Calculated properties

Within PET-MAD-S 1.6 (machine-learned potential), PbAlS2F [P4/mmm] ([001]–[100] shear strain: +4.5%) (remark: without LO-TO splitting) is found to have a top optical phonon of 436 cm-1.

In experiments on CdS (F-43m), the highest zone-centre phonon is 246 cm⁻¹ (film, 4.1 nm, 100 K, in situ resonant Raman). Within PET-OMAD-S (machine-learned potential), wurtzite CdS [P63mc] (at 1.5 GPa) (remark: without LO-TO splitting) is found to have a top optical phonon of 305 cm-1.

Sr2GaTaO6 [I4/m] was studied in r2SCAN (remark: without LO-TO splitting), where its top optical phonon equals 854 cm-1.

Within SevenNet-0 (machine-learned potential), AuCuAl [F-43m] (remark: without LO-TO splitting) is found to have a top optical phonon of 231 cm-1.

Within PBE, InCu3O2 [R-3m] (remark: without LO-TO splitting) is found to have a top optical phonon of 591 cm-1.

Within PBEsol, PbLaLuS4 [Pnma] (remark: without LO-TO splitting) is found to have a top optical phonon of 313 cm-1.

CsInSe2 [I4/mcm] was studied in PBEsol (remark: without LO-TO splitting), where its top optical phonon equals 224 cm-1.

Experimentally, GaSb (F-43m) has a highest zone-centre phonon of 226 cm⁻¹ (by Raman scattering, on a bulk sample). Within PBEsol, zinc-blende GaSb [F-43m] (+2% biaxial strain in the (001) plane) (remark: without LO-TO splitting) is found to have a top optical phonon of 215 cm-1.

Experimentally, SiO2 (rutile (stishovite), P42/mnm) has a highest zone-centre phonon of 967 cm⁻¹ (Raman scattering). silicon(IV) oxide [I41/amd] was studied in PBEsol (remark: without LO-TO splitting), where its top optical phonon equals 923 cm-1.

Within r2SCAN, BeB2S4 [I-4] (remark: without LO-TO splitting) is found to have a top optical phonon of 707 cm-1.

AlB2-type TaB2 [P6/mmm] (+3.6% shear strain between [1-100] and [0001]) was studied in PBEsol (remark: without LO-TO splitting), where its top optical phonon equals 816 cm-1.

Within PBEsol, TiC2 [P6/mmm] (remark: without LO-TO splitting) is found to have a top optical phonon of 1136 cm-1.

FeSi-type RuSi [P213] was studied in PBEsol (remark: without LO-TO splitting), where its top optical phonon equals 446 cm-1.

Within r²SCAN+rVV10, TlAuCl4 [P4/mcc] (remark: without LO-TO splitting) is found to have a top optical phonon of 341 cm-1.

Within r2SCAN, NaAcS2 [R-3m] (remark: without LO-TO splitting) is found to have a top optical phonon of 238 cm-1.

Within MACE-MPA-0 (machine-learned potential), gamma-TiAl [P4/mmm] (at 10 GPa) (remark: without LO-TO splitting) is found to have a top optical phonon of 326 cm-1.

SrMg2Sb2 [P-3m1] ((0001) biaxial strain, ε = -2%) was studied in PBEsol (remark: without LO-TO splitting), where its top optical phonon equals 249 cm-1.

Within PET-OMAD-S (machine-learned potential), RbLiS [P4/nmm] (remark: without LO-TO splitting) is found to have a top optical phonon of 382 cm-1.

Within PBEsol, CoCuGa2 [Fm-3m] (on the lattice of CoCuAl2) (remark: without LO-TO splitting) is found to have a top optical phonon of 210 cm-1.

RbReO4 [I-42m] was studied in r2SCAN (remark: without LO-TO splitting), where its top optical phonon equals 986 cm-1.

Within PBEsol, NaCl-type potassium hydride (remark: doubtful; without LO-TO splitting) is found to have a top optical phonon of 470 cm-1.

RuCuAl [I4mm] (fixed NiCuAl cell) was studied in PBEsol (remark: without LO-TO splitting), where its top optical phonon equals 363 cm-1.

Within r²SCAN+D4, PbFCl-type lanthanum oxide chloride (remark: without LO-TO splitting) is found to have a top optical phonon of 466 cm-1.

Within PBEsol, 3R-ScCuO2 (remark: without LO-TO splitting) is found to have a top optical phonon of 697 cm-1.